First-principles data

Compound  Symmetry  Theory  Remark  Incompressibility [GPa]  measured
Y6InSe3S2  C2/m  r2SCAN  -  77  -
Sc3HfGeSi7  Pmm2  r2SCAN  -  101  -
Fe4GeSe6  P-4m2  r2SCAN  -  20  -
Mg2CrSbO6  P2_1/m  r2SCAN+U  -  186  -
CaSb2  P21/m  r2SCAN+rVV10  -  38  bulk modulus = 34.7 GPa (powder, synchrotron X-ray diffraction in a diamond anvil cell)
Y5Co  C2/m  r2SCAN  -  43  -
Mg3Ag  Pm-3m  PBEsol  -  52  -
BaP  P-62m  r2SCAN+rVV10  -  41  -
BePdCl6  P1  r2SCAN  -  7  -
MgHgZn2Te4  P3m1  PBEsol  -  43  -
BaCu4P2  R-3m  r2SCAN  -  94  -
Cr6AlSi  P4/mmm  PBEsol  doubtful  179  -
BeAl2TiO6  Pnma  r2SCAN  -  231  -
HfZrMnRh  P4mm  r2SCAN  -  178  -
Ca6MgAg5  P2/m  r2SCAN  -  36  -
Sr2IrSn8  P4/mmm  r2SCAN  -  58  -
Ti4Ru3Al  Pmmm  r2SCAN  -  199  -
MgSn3Se4  R-3m  r2SCAN+rVV10  -  58  -
SrIn2H2  P-3m1  LDA  -  45  -
W2Ni  I4/mcm  PET-OMat-S (machine-learned potential)  -  274  -
C17H14O3  Cmc2_1  r2SCAN+rVV10  -  12  -
double perovskite Sr2NiTeO6  C2/m  r2SCAN+U  -  143  -
Sr6In2O  Fm-3m  r2SCAN  -  28  -
NiAs-type chromium(II) telluride  P6_3/mmc  r2SCAN  -  65  bulk modulus = 45.2 GPa
Lu5SbBi4  I4/m  MACE-MPA-0 (machine-learned potential)  -  56  -
ZrNb2Al  P4/mmm  PBEsol  -  133  -
Sc2Rh3Ga9  C2/c  r2SCAN  -  134  -
Mg7Si4O14(OH)2  C2  rVV10  -  136  Mg1.75SiH0.5O4 (alloy, wadsleyite, Imma): bulk modulus = 153 GPa (single crystal, hydrous; K0' fixed at 4, single-crystal X-ray diffraction)
Y5Sc4Ga4  I4/m  r2SCAN  -  59  -
orthorhombic PtSi  Pnma  r2SCAN  -  188  -
Ti2Fe3Co8Si3  P4/mmm  r2SCAN  -  211  -
Ti2CrCoRh2Al2  P-4m2  r2SCAN  -  172  -